{"compound": "ZnGa2Se2S2", "space_group": "C2", "method": "hybrid DFT (HSE06)", "computed minimum direct band gap [eV]": 2.85, "computed E_gap with SO coupling [eV]": 2.80}
{"compound": "Ag2Sn", "space_group": "I4/mmm", "method": "DFT (r2SCAN)", "number of electrons in occupied 4d states per Ag atom": 9.8, "occupied Ag 4d band center relative to the Fermi level [eV]": -5.21, "number of electrons in occupied 5s states per Sn atom": 1.7, "occupied Sn 5s band center relative to the Fermi level [eV]": -7.29, "number of electrons in occupied 5p states per Sn atom": 3.0, "occupied Sn 5p band center relative to the Fermi level [eV]": -3.41}
{"compound": "Hf3ZrC2", "space_group": "Pm", "system": "+1% uniaxial strain along [010]", "method": "DFT-PBEsol", "volume [Å3/atom]": 16.2}
{"compound": "Hf4IrGa3", "space_group": "Pmm2", "method": "DFT (r2SCAN)", "average QTAIM charge of Hf [e]": 1.50, "average QTAIM charge of Ir [e]": -2.19, "average QTAIM charge of Ga [e]": -1.26}
{"compound": "C13H14BrNO3S", "space_group": "P-1", "method": "r²SCAN+rVV10", "energy above the convex hull [meV atom⁻¹]": 202, "crystal binding energy relative to isolated atoms [eV/atom]": 4.81, "density ρ [g/cm^3]": 1.76}
{"compound": "cubic BeS(110) with a hexagonal Be(0001) overlayer", "method": "r²SCAN+rVV10", "remark": "this method failed a lab check: work of separation", "work of separation (WoS) [J m⁻²]": 0.468}
{"compound": "ML MoTe2 on a PtTe2 electrode", "method": "r²SCAN+rVV10", "unrelaxed W_sep [J m⁻²]": 0.279, "monolayer–substrate separation [Å]": 3.711, "WF of the contact [eV]": 4.387, "vacuum level shift on adding the 2D layer [eV]": -0.102}
{"compound": "Co6Ni5Pt", "space_group": "Immm", "method": "DFT (r2SCAN)", "shear modulus of elasticity [GPa]": 84.3, "Young's modulus E [GPa]": 225, "Poisson's ratio σ": 0.33, "density ρ [g/cm^3]": 10.5, "bulk modulus B [GPa]": 223, "universal elastic anisotropy (AU)": 5.4}
{"compound": "Pu(BF4)3", "space_group": "P63/m", "method": "DFT (r2SCAN)", "electron density-of-states effective mass [mₑ]": 29, "effective density of states for electrons at T = 300 K [cm⁻³]": 3.8e+21, "ΔE to next CB (same spin) [eV]": 0.00, "separation between the spin-up and spin-down conduction band minima [eV]": 1.68, "DOS effective mass m*_DOS (holes) [mₑ]": 27, "effective density of states in the valence band at 300 K [cm⁻³]": 3.4e+21}
{"compound": "Sr2Fe2Ge2N", "space_group": "C2/m", "method": "DFT (r2SCAN)", "number of electrons in occupied 2p states per N atom": 4.4, "occupied N 2p band center relative to the Fermi level [eV]": -3.91}
{"compound": "Ga3O3N", "space_group": "Pm", "method": "DFT (r2SCAN)", "ΔE(VB1–VB2) [eV]": 0.32}
{"compound": "NO2", "space_group": "P-1", "system": "at 2 GPa", "method": "optB86b-vdW", "volume [Å3/atom]": 11.5, "expt.": "NO2 (P21/c) at ambient pressure: volume = 13.54 Å³/atom (228 K, diffraction)"}
{"compound": "27R-SiC", "method": "DFT (r2SCAN)", "remark": "signs depend on the cell's orientation", "electro-optical coefficient r51 [pm/V]": 0.27, "electro-optical coefficient r13 [pm/V]": 0.26, "electro-optical coefficient r33 [pm/V]": -0.11, "electro-optical coefficient r22 [pm/V]": -0.05}
{"compound": "Na5PuO4", "space_group": "C2/m", "method": "r²SCAN shifted to the HSE06 gap", "computed onset–gap separation (E_onset − E_gap) [eV]": 0.40, "direct absorption edge (α = 10 μm⁻¹) [eV]": 0.83, "direct absorption coefficient at 589 nm [per μm]": 18, "ideal solar cell efficiency for a 0.5 μm thick absorber with direct absorption only [%]": 4.9}
{"compound": "Mg4ZnO5", "space_group": "C2/m", "system": "interstitial hydrogen atom (H(i)), in the growth that favours it most", "method": "r²SCAN with HSE06 band edges", "charge-state 0 formation energy (EF at the VB maximum) [eV]": 4.20, "charge-state -1 formation energy (EF at the VB maximum) [eV]": 8.00}
{"compound": "EuSi6(100)", "space_group": "Cmcm", "system": "top layer EuSi6, then EuSi6", "method": "DFT (r2SCAN)", "Eu surface-atom displacement along the outward normal, referenced to the slab center [Å]": -0.03}
{"compound": "SrPtAs", "space_group": "P63/mmc", "method": "DFT (r2SCAN)", "remark": "doubtful", "bulk resistivity at room temperature [μΩ-cm]": 52.5}
{"compound": "PbAm2Si2S8", "space_group": "Cc", "method": "DFT (r2SCAN)", "shortest Si–S bond length [Å]": 2.11, "shortest Am–S bond length [Å]": 2.78, "shortest Pb–S bond length [Å]": 2.85}
{"compound": "Fe2PtGa", "space_group": "P4/mmm", "method": "DFT (r2SCAN)", "number of electrons in occupied 4p states per Ga atom": 2.6, "occupied Ga 4p band center relative to the Fermi level [eV]": -4.52}
{"compound": "YZr2Ru", "space_group": "Immm", "method": "DFT (r2SCAN)", "principal EFG component Vzz at the Y site [×10²¹ V/m²]": -7.36, "quadrupole asymmetry parameter for yttrium": 0.67, "principal EFG component Vzz at the Zr site [×10²¹ V/m²]": 6.67, "quadrupole asymmetry parameter for zirconium": 0.74, "magnitude of the Zr quadrupole coupling constant [MHz]": 28.4, "highest ν_NQR(Zr) [MHz]": 7.83}
{"compound": "Rb2CmNb2O7", "space_group": "Cmcm", "method": "DFT (r2SCAN)", "Bader volume averaged over Rb sites [Å³]": 24.3, "mean Bader volume per curium atom [Å³]": 16.8, "Bader volume averaged over Nb sites [Å³]": 9.6, "Bader volume averaged over O sites [Å³]": 13.6}
{"compound": "Bi2Cu3O8", "space_group": "P21/c", "method": "r²SCAN+U", "shortest Cu–O bond length [Å]": 1.83, "shortest Bi–O bond length [Å]": 2.18}
{"compound": "MgZnSeS", "space_group": "P3m1", "system": "fluorine at the sulfur position (FS), in the growth that favours it most", "method": "r²SCAN with HSE06 band edges", "formation energy with the Fermi level at midgap [eV]": 1.03}
{"compound": "Cu2HgSiS4", "space_group": "I-42m", "system": "temperature: 600, bands: hse06, doping: 21", "method": "Boltzmann transport at a constant relaxation time (r²SCAN's bands fitted to HSE06's, with spin-orbit coupling)", "(S²σ)_max for hole doping (CRTA, τ = 10 fs, T = 600 K) [μW/(cm K²)]": 73.5, "p-type PF_max (best axis, 600 K, τ = 10 fs) [μW/(cm K²)]": 83.2, "best-to-worst-axis S²σ ratio at 600 K, at the hole concentration that maximizes the best-axis S²σ": 1.5}
{"compound": "NiSb2Se6", "space_group": "C2/m", "method": "HISS", "computed energy gap [eV]": 0.00}
{"compound": "MgCd4Se5", "space_group": "R3m", "system": "conduction electrons", "method": "r²SCAN with spin–orbit coupling", "thermoelectric power at 600 K and a carrier density of 1e+18 cm⁻³ [μV K⁻¹]": -321, "thermoelectric power at 600 K and a carrier density of 1e+19 cm⁻³ [μV K⁻¹]": -145, "thermoelectric power at 600 K and a carrier density of 1e+20 cm⁻³ [μV K⁻¹]": -40}
{"compound": "CsK4Cl5", "space_group": "Immm", "method": "mTASK", "remark": "doubtful", "average electron effective mass [mₑ]": 0.92}
{"compound": "C12H24Cl2N4NiO18Sr2", "space_group": "P-1", "method": "r²SCAN+U+rVV10", "average electron effective mass [mₑ]": 32.00}
{"compound": "BaSm2CuO5", "space_group": "Pnma", "method": "HSEsol", "remark": "4f levels left out", "computed energy gap [eV]": 3.58}
{"compound": "CuAt(331)", "space_group": "F-43m", "method": "r²SCAN+rVV10", "surface energy per unit area [J m⁻²]": 0.20}
{"compound": "Sr2PdCuAs4", "space_group": "Amm2", "method": "DFT (r2SCAN)", "volume [Å3/atom]": 21.6}
{"compound": "C17H17N3O2", "space_group": "P-1", "method": "r²SCAN+rVV10", "energy above the convex hull [meV atom⁻¹]": 280, "crystal binding energy relative to isolated atoms [eV/atom]": 4.93, "density ρ [g/cm^3]": 1.41}